DFT results

r2SCAN predicts that BaY₂Ge₃O₁₀ (P2₁/m, No. 11) (temperature: 600 K) has a frequency below which heat is carried (50%) of 49 cm-1 and a frequency below which heat is carried (90%) of 219 cm-1.
r²SCAN+rVV10 with HSE06 band edges gives Im-3m Ta(110) on I4/mmm Sr4P2O(001), fit 3 (remark: this method failed a lab check: a barrier's change between two metals on one substrate) an electron barrier of -0.152 eV and a hole barrier of 2.06 eV.
r2SCAN gives La₂O₃ (lanthanum oxide) (Pnma, No. 62) a volume of 15.8 Å³ per atom. In the lab, La2O3 (Ia-3) shows a volume of 18.62 Å³/atom (diffraction).
r²SCAN with HSE06 band edges predicts that a native oxygen interstitial (Oᵢ) in K₂SrP₄O₁₂ (I4̄, No. 82) has a unpaired electrons (charge +1) of 1, a unpaired electrons (charge 0) of 0.00, a unpaired electrons (charge -1) of 1 and a unpaired electrons (charge -2) of 0.00.
r2SCAN gives NaC₂O₃N₂H₃ (P2₁/m, No. 11) (remark: without LO-TO splitting) a highest zone-center phonon frequency of 3258 cm⁻¹.
vdW-DF3-opt2 gives VIr₃ (Pmmn, No. 59) a volume of 13.8 Å³ per atom. When VIr3 (Pm-3m) is measured, the volume is 13.83 Å³/atom (diffraction).
HSE06 predicts that Rb3PaGe2O8 (P-3m1) has a calculated least direct gap of 4.53 eV, a calculated band gap with spin-orbit coupling of 4.40 eV and a calculated least direct gap with spin-orbit coupling of 4.41 eV.
r²SCAN+rVV10 gives CsLiInBr₃ (P2₁/m, No. 11) a volume of 38.1 Å³ per atom.
r2SCAN predicts that Y₈In₂Ga (C2/m, No. 12) has a states at the Fermi level per eV per atom of its element (Y 4d) of 1.00, a states at the Fermi level per eV per atom of its element (In 5s) of 0.015, a states at the Fermi level per eV per atom of its element (In 5p) of 0.25, a states at the Fermi level per eV per atom of its element (Ga 4s) of 0.016 and a states at the Fermi level per eV per atom of its element (Ga 4p) of 0.37.
r2SCAN predicts that Na₂Mg₂PAs (P4mm, No. 99) has a calculated band gap of 1.99 eV.
r2SCAN predicts that Rb₂Zn₂Si₈O₁₉ (C2, No. 5) has an energy above hull of 1 meV/atom, a cohesive energy of 5.88 eV/atom and a density of 3.23 g/cm³.
PET-OMat-S+D3(BJ) (machine-learned potential) gives CdZn3SeTe3 (Amm2) a lowest optical phonon at the zone centre (negative if imaginary) of 30.82 cm⁻¹.
r2SCAN gives the (116) surface of YRhGa3Ge (I4/mmm) a work function of 4.15 eV.
r²SCAN+U predicts that LaTi₂O₅ (Pmmn, No. 59) has a mean Bader charge (La) of 2.20 e, a mean Bader charge (Ti) of 2.16 e and a mean Bader charge (O) of -1.30 e.
r²SCAN+U+rVV10 gives LiSrMnBr₆ (P312, No. 149) a volume of 28.8 Å³ per atom.
PBEsol+DMFT predicts that SrPdF₆ (Fm3̄m, No. 225) (+1% equibiaxial strain in (001)) has a largest lasting moment of a d shell in the paramagnet of 0.035 μB and a largest instantaneous moment of a d shell of 0.996 μB.
HSE06 gives antimony substituting for germanium (SbGe) in Ge(TeO₃)₂ (P2₁/c, No. 14) a transition level above valence band (+1/-1) of 4.01 eV and a transition level below conduction band (+1/-1) of 1.37 eV.
r2SCAN gives BaPdP₂O₇ (Pnma, No. 62) a mean electron effective mass of 8.90 electron masses.
r²SCAN+rVV10 predicts that AlV4Te8 (F-43m) has a gap slope with pressure of -69.7 meV/GPa, a calculated gap slope with log volume of 3.53 eV, a calculated least direct gap slope with log volume of 3.54 eV, a log moment slope with log volume of 0.49 and a hydrostatic bulk modulus of 50.7 GPa.
r2SCAN predicts that Tb₆RhCd₅ (013) (Immm, No. 71) has a surface energy of 1.10 J/m².
PBEsol predicts that Ca₃Ag₂Zn (100) (Cmmm, No. 65) (film thickness 12.8 Å) has a surface energy of 0.69 J/m².
r2SCAN predicts that NiPd4Au (Pmmm) has an interband ε2 (3 eV) of 11 and an interband ε2 (5 eV) of 4.9.
r²SCAN+D3(BJ) gives AgNCO (Cmcm, No. 63) a volume of 14.7 Å³ per atom.
HSE06 gives Ba₂Fe₃F₁₀ (P2₁/c, No. 14) a calculated band gap of 3.69 eV.
TASK gives AsS (arsenic monosulfide) (C2/c, No. 15) (under 3 GPa) (remark: doubtful) a mean electron effective mass of 0.68 electron masses.
r2SCAN predicts that SrNb₂O₆ (strontium metaniobate) (C2/m, No. 12) has a mean Bader charge (Sr) of 1.69 e, a mean Bader charge (Nb) of 2.82 e and a mean Bader charge (O) of -1.22 e.
MACE-MPA-0 (machine-learned potential) gives hafnium substituting for yttrium (HfY) in YSc₂Pd₄In (R3̄m, No. 166) (site fraction 1/4) a substitution energy of 0.16 eV.
PBEsol predicts that a neutral gallium vacancy (VGa) in CsGaBr₄ (cesium tetrabromogallate) (Pnma, No. 62) (cell size N_atoms = 24) has a mean outward shift of the defect site's first shell of neighbours of -0.171 Å and a largest shift of a host atom of 2.090 Å.
SevenNet-l3i5 (machine-learned potential) gives Rb2Na2Pb4SbAs3 (Cm) (+1% biaxial strain in the (001) plane) a volume of 35.3 Å³ per atom.
r2SCAN predicts that phosgenite-type lead bromocarbonate has a shear modulus of 14.2 GPa, a Young's modulus of 38.3 GPa, a Poisson ratio of 0.35, a density of 6.57 g/cm³, a hydrostatic bulk modulus of 41.5 GPa and a universal anisotropy index of 2.5. As measured, Pb2(CO3)Br2 (phase not stated) has a density of 6.55 g/cm³ (single crystal, 288 K, synthetic tetragonal crystals, specific gravity).
r2SCAN gives Ba₂Pt₃AgGe₄ (P4̄m2, No. 115) a unscreened plasma energy of free electrons of 4.20 eV, a least unscreened plasma energy over polarisations of 3.02 eV, a lowest plasmon of 12.46 eV, a plasmonic quality −ε1/ε2 at 633 nm of 0.67, a sunlight absorbed by an opaque piece of 40 % and a daylight through a 10 nm film of 39 %.
r2SCAN gives IrPdZn₆ (Pmm2, No. 25) a resistivity times mean free path along worst axis of 24.8 ×10⁻¹⁶ Ω m².